Simulation summary

- Ti3Ir2Ga3 in P-62m: HSE06 density of states within about 0.2 eV of the Fermi level 0.181 states/eV per atom, shear modulus (Hill average) 81.62 GPa, Young's modulus (Hill average) 210.7 GPa, elastic constant C11 262.0 GPa, elastic constant C12 150.5 GPa, elastic constant C13 91.85 GPa
- RuRhGaSn in F-43m: r2SCAN bulk modulus 197 GPa
- trigonal Sr2CaSe3 in P-3m1: r2SCAN+rVV10 and r2SCAN mean longitudinal polar phonon 28 meV
- LuCu2InTe4 in I-4, temperature: 600, bands: hse06, carriers: holes, doping: 19: r2SCAN's bands fitted to HSE06's (with spin-orbit coupling) band gap of the bands used, in HSE06 with spin-orbit coupling 1.49 eV
- Ca4Ni4Al in C2/m, +1.5% biaxial strain in the (010) plane, other dimensions held: r2SCAN density of states within about 0.2 eV of the Fermi level 0.506 states/eV per atom, energy relative to the unstrained cell 3.627 meV/atom, mean in-plane stress, positive in tension 1.794 GPa
- orthorhombic Fe3Pt2Pd in Imma, spins ferromagnetic: BEEF-vdW calculated band gap 0.00 eV
- corundum alumina in R-3c, diffusion of the Sc_Al-V_Al complex, triply negative: HSE06 migration barrier (in all three dimensions) 2.50 eV, top of the highest hop in which the guest moves 2.31 eV
- trigonal YSn2N3 in P-3m1: vdW-DF2 lowest optical phonon at the zone centre (negative if imaginary) -450.4 cm⁻¹
- orthorhombic Ba3ReO5Cl2 in Cmcm: HSE06 calculated least direct gap 2.63 eV
- orthorhombic YZr2Ga in Cmcm: r2SCAN elastic constant (C44) 40.1 GPa, elastic constant (C55) 50.2 GPa, elastic constant (C66) 41.4 GPa
- hexagonal NaHgIn in P-6m2: r2SCAN quadrupole coupling size (In) 164 MHz, highest NQR line (In) 27.3 MHz
- tetragonal La2Pd3AgSb4 in P-4m2: r2SCAN mean interband ε2 from 800 to 2500 nm 27
- bct tin in I4/mmm: PBEsol elastic constant C33 73.56 GPa, elastic constant C44 14.98 GPa, Poisson's ratio (Hill average) 0.394 [experiment: Sn (I41/amd): Poisson's ratio = 0.36]
- Cs2O(0001)/Bi2S3(100) interface: r2SCAN+rVV10 with HSE06 band edges valence offset (film less substrate) 1.50 eV, conduction offset (film less substrate) 2.14 eV
- tetragonal Cs3AgAuI in I4/mmm: MACE-MPA-0+D3(BJ) (machine-learned potential) volume 42.0 Å³/atom
- LiLaNiSn in F-43m: r2SCAN electron density of states mass 3.3 m_e, effective density of conduction states at 300 K 1.5e+20 per cm³, distance to the next conduction band 1.51 eV, hole mass 0.40 m_e, hole density of states mass 2.4 m_e, effective density of valence states at 300 K 9.1e+19 per cm³
- trigonal TiNb2S2Se4 in P3m1: HSE06+D3(BJ) density of states within about 0.2 eV of the Fermi level 0.431 states/eV per atom
- Han purple (BaCuSi2O6) in I4/mmm: r2SCAN highest mode slope 4.9 cm-1/GPa, highest mode Gruneisen parameter 0.33, least Gruneisen parameter of modes from 50 cm-1 -0.9, bulk modulus 74 GPa
- monoclinic Tl2ZrTe3 in P21/m, start: r²SCAN: G0W0@r2SCAN least direct gap by G0W0 from r2SCAN 0.60 eV, excess of the least direct gap over the band gap by G0W0 from r2SCAN 0.14 eV
- BaSr(CN2)Br2 in Cm: r2SCAN electron density of states mass 0.46 m_e, effective density of conduction states at 300 K 7.7e+18 per cm³, distance to the next conduction band 0.48 eV, hole mass 3.8 m_e, hole density of states mass 5.4 m_e, effective density of valence states at 300 K 3.2e+20 per cm³
- monoclinic Ti3VB4 in Cm, +1.5% uniaxial strain along [100]: r2SCAN volume 10.3 Å³/atom
- tetragonal ordered Cd0.5Zn0.5As2 in P41, temperature: 900, bands: hse06, carriers: holes, doping: 19: strained cells' stresses (r2SCAN+rVV10) longitudinal modulus, as AMSET was given it 94 GPa
- monoclinic Cu(CO)(HSO4) in P21/c, (20-1) surface: r2SCAN+rVV10 surface energy 0.17 J/m2
- orthorhombic BaLaGaO4 in P212121, at 300 K: r2SCAN frequency below which heat is carried in 100 nm grains (50%) 51 cm-1, frequency below which heat is carried in 100 nm grains (90%) 202 cm-1
- monoclinic V5Pd(100) surface in C2/m, 13.3 Å film: r2SCAN work function 3.98 eV
- tetragonal Fe5Ni4 in I4/mmm: r2SCAN nearest neighbours (Fe–Fe) 2.44 Å, nearest neighbours (Fe–Ni) 2.49 Å
- rhombohedral NiPd3Sb12 in R-3: r2SCAN+rVV10 states at Fermi level with spin-orbit coupling 0.56 per eV per atom
- tetragonal Zr2PdBi3 in P-4m2: r2SCAN lowest optical phonon at the zone centre (negative if imaginary) 49.94 cm⁻¹
- MAX-phase Zr2GaC: r2SCAN density 6.45 g/cm³, energy above competing phases 38 meV/atom, cohesive energy 6.29 eV/atom, states at Fermi level 0.30 per eV per atom
- orthorhombic RbCu2Br3 in Cmcm: r2SCAN+rVV10 nearest neighbours (Cu–Br) 2.41 Å, nearest neighbours (Rb–Br) 3.44 Å
- Sr6Rh2Ag in P-31m, (10-11) surface, 9.5 Å film: r2SCAN+SOC density of states within about 0.2 eV of the Fermi level 0.602 states/eV per atom
- triclinic Ga27As26N in P1, interstitial H (H_i): DD-RSH-CAM transition level above valence band (+1/0) 1.05 eV, transition level below conduction band (+1/0) 0.13 eV